formula; symmetry; method; remark; formation energy per atom [eV/atom]; measured
ScKTe2; #166; r2SCAN; -; -1.49; -
Ga2BaH2; #164; LAK; doubtful: it includes the strain energy of another functional's geometry; -0.52; -
Ba2AgO2Cl; R-3m; r²SCAN+rVV10; -; -2.28; -
ScAgTe2; #164; r²SCAN+rVV10; -; -0.93; -
AgCa; #63; r2SCAN; -; -0.31; formation enthalpy -56 kJ/mol (alpha-TlI type, solution calorimetry)
Ba2SrZr2O7; Cmc21; r2SCAN; -; -3.46; -
YAgCs2Cl6; #225; vdW-DF-cx; -; -2.03; -
Ni2GeSi; #25; PBE; doubtful: it includes the strain energy of another functional's geometry; -0.28; -